DFT results

HSE06 hybrid DFT predicts that SrMg2Ga2N4 (Cm) has a volume per atom of 12.8 Å3/atom.
r2SCAN meta-GGA gives ScWC₂ (P6₃/mmc) a volume per atom of 11.1 Å3/atom.
r2SCAN meta-GGA gives ScZnGa₅ (P4/mmm) a volume per atom of 17.6 Å3/atom.
r2SCAN+rVV10 predicts that KTiTe2 (R-3m) has a volume per atom of 29.7 Å3/atom.
When CaAuP (P63/mmc) is measured, the volume is 20.47 Å³/atom (diffraction). r2SCAN meta-GGA predicts that CaAuP (P6₃/mmc) has a volume per atom of 20.9 Å3/atom.
Measurements on GeS2 (I-42d) find a volume of 22.88 Å³/atom (diffraction). r2SCAN+rVV10 gives GeS₂ (P6₂22) a volume per atom of 29.1 Å3/atom.
BEEF-vdW predicts that Cu₂NiSn₃ (Cmmm) has a volume per atom of 19.4 Å3/atom.
DFT-LDA gives SnMo2S5Se (Cm) (-3% biaxial strain in the (001) plane) a volume per atom of 18.7 Å3/atom.
r2SCAN+D3(BJ) gives HfSSe (P3m1) (-4.5% equibiaxial strain in (0001)) a volume per atom of 21.9 Å3/atom.
PET-OMat-S (machine-learned potential) gives InGa₃TiSb₅ (R3m) a volume per atom of 31.8 Å3/atom.
DFT (PBEsol) gives ZrHf₂Ru₃ (P4/mmm) a volume per atom of 16.6 Å3/atom.
r2SCAN meta-GGA predicts that Ca₂CuAuSb₂ (Pm) has a volume per atom of 24.4 Å3/atom.